DFT results

C20H23N3O7 (P1) was studied in HSE06, where its computed band gap equals 2.90 eV.
rhombohedral ordered ScTe₀.₅Se₀.₅ (R3m) was studied in HSE06, where its computed band gap equals 0.00 eV.
Within HSE06, MnPd2 (Cmcm) (remark: not the ground state) is found to have a computed band gap of 0.00 eV.
monoclinic Rb₂PuO₂Br₄ (C2/m) was studied in HSE06, where its computed band gap equals 2.12 eV.
Within GGA-PBEsol, Co2PtCu4Al3 (P3m1) is found to have a computed band gap of 0.00 eV.
trigonal SrSnV₂O₈ (P3̄m1) was studied in HSE06 (remark: doubtful: the cell's symmetry or starting geometry may have kept it from a lower structure), where its computed band gap equals 4.79 eV.
Within G0W0 with spin-orbit coupling, ZnTeO4 (Cmmm) is found to have a computed band gap of 2.61 eV.
hexagonal Sr₃InPO₃ (P6₃/mmc) was studied in mTASK, where its computed band gap equals 1.57 eV.
Within HSE06, monoclinic CuAuSe₂S₂ (P2₁/m) is found to have a computed band gap of 0.88 eV.
Within DD-RSH-CAM, C18H10S4 (P-1) (at 4 GPa) is found to have a computed band gap of 1.31 eV.
B1 calcium selenide (structure from r2SCAN with the rVV10 vdW correction) was studied in CAM-B3LYP, where its computed band gap equals 5.76 eV. In the lab, it shows a band gap of 3.85 eV.
triclinic C₂₆H₃₄N₂O₄ (P1̄) was studied in r2SCAN+rVV10, where its computed band gap equals 2.28 eV.
cubic CaYCuSi (F4̄3m) was studied in HSE06, where its computed band gap equals 0.00 eV.
Na2ScBiS4 (P2/m) was studied in RS-DDH, where its computed band gap equals 2.88 eV.
Within r2SCAN+rVV10, Ag3Te2S (Cmcm) is found to have a computed band gap of 0.00 eV.
hexagonal Nb₃Se₃S (P6₃/m) was studied in HSE06, where its computed band gap equals 0.00 eV.
Within HSE06, rhombohedral K₂FCl (R3̄m) is found to have a computed band gap of 6.34 eV.
triclinic C₁₄H₁₁BrN₂O₄ (P1̄) was studied in HSE06, where its computed band gap equals 2.58 eV.
WC-type hafnium monosulfide (-1.2% isotropic strain within the (112̄0) plane) was studied in GGA-PBEsol, where its computed band gap equals 0.00 eV.
Within HSE06, Ba3ZrIr2O9 (P63/mmc) is found to have a computed band gap of 1.06 eV.
Within G0W0 with spin-orbit coupling, orthorhombic Zn₂BeO₃ (Cmc2₁) is found to have a computed band gap of 4.68 eV.
hexagonal Lu₂CN₂O₂ (P6₃/mmc) was studied in WC, where its computed band gap equals 3.78 eV.
LaScPt2Zn (I-4m2) (on the lattice of SrScPt2Zn) was studied in HSE06, where its computed band gap equals 0.00 eV.
Within HSE06, monoclinic NH₄ScAs₂O₇ (P2₁/c) is found to have a computed band gap of 5.89 eV.